Computed values

C3 Si2 in C2/m / DFT-HSE06 / theoretical band gap E$_{g}$ 1.69 eV
YNi in Cmcm / r2SCAN+rVV10 / theoretical band gap E$_{g}$ 0.00 eV
Zr3TaN4 in P-6m2 / DFT-r2SCAN / theoretical band gap E$_{g}$ 0.00 eV
Mo1 Se2 Te4 W2 in P3m1 / DFT-HSE06 / theoretical band gap E$_{g}$ 0.74 eV
Ag2CdGeS4 in I-42m / DFT-r2SCAN / theoretical band gap E$_{g}$ 0.96 eV; vs experiment: Ag2CdGeS4 (Pna21): band gap = 2.32 eV (UV/vis/NIR diffuse reflectance)
Gd3InMo6O24 in P1 / DFT-HSE06 / theoretical band gap E$_{g}$ 4.53 eV
As1 N1 Ru1 Th1 in P4/nmm / DFT-HSE06 / theoretical band gap E$_{g}$ 0.00 eV
Li3MnSbO6 in C2 / r2SCAN+U / theoretical band gap E$_{g}$ 2.98 eV